Calculated properties

KCd2InSe4 [I-42m], +2% biaxial strain in the (001) plane by HSE06 hybrid DFT (remark: doubtful: it relaxed to a cell whose proportions differ from the given one's by over 8%) → lowest optical phonon at the zone centre (negative if imaginary) 43.80 cm⁻¹
Ag4ZnIn2 [C2/m] by r2SCAN meta-GGA → states at the Fermi level 0.27 per eV per atom
SrMnO3 [Pm-3m] by r2SCAN+U shifted to the HSE06 gap → refractive index at long wavelengths 2.63, electronic permittivity 6.93, refractive index at 589 nm 3.13, onset of direct absorption at 1 per μm 2.36 eV, calculated onset above band gap 0.45 eV, onset of direct absorption at 10 per μm 2.41 eV; vs experiment: electronic permittivity = 7.6 (cubic perovskite, ceramic, 300 K, infrared reflectivity above the phonon frequencies)
Mg3Hf2Zr2 [Cmmm] by r2SCAN meta-GGA → volume 23 Å³/atom
ordered In0.75Al0.25P [Amm2] by r2SCAN+D4 → calculated smallest direct gap 1.551 eV; vs experiment: In0.75Al0.25P (alloy, P63mc): band gap = 2.05 eV (nanostructure, 300 K, cathodoluminescence)
HfZr3O8 [P1] by r2SCAN meta-GGA → rms displacement at 298 K (Hf, a) 0.054 Å, rms displacement at 298 K (Hf, b) 0.054 Å, rms displacement at 298 K (Hf, c) 0.053 Å, rms displacement at 298 K (Zr, a) 0.055 Å, rms displacement at 298 K (Zr, b) 0.055 Å, rms displacement at 298 K (Zr, c) 0.054 Å
HgRu2O6 [P-31m] by HSE06 hybrid DFT → calculated least direct gap 1.56 eV
HfSiO4 [I4_1/amd] by PBE0@PBE → calculated band gap 8.2 eV; vs experiment: HfSiO4 (amorphous): band gap = 6.0 eV
SrScSb [I4/mmm] by r2SCAN+rVV10 → bulk modulus 48 GPa
NiMo5Ir2 [P-4m2] by DFT-LDA → density of states within about 0.2 eV of the Fermi level 1.038 states/eV per atom
CuHPO4 [R-3], (02-21) surface, ending in O (out of CuO) over H, 3 O, P, Cu (out of CuO), O, O, HPO, CuO, Cu, HPO, O, 2 O, 2 O, O, HPO, Cu, CuO, HPO, O, O and CuO, from the bulk band edges by HSE06 hybrid DFT → surface electron affinity 4.6 eV
Pd2PtZn [P4/mmm] by r2SCAN meta-GGA → mean Bader basin volume (Pd) 15.0 Å³, mean Bader basin volume (Pt) 17.8 Å³, mean Bader basin volume (Zn) 10.6 Å³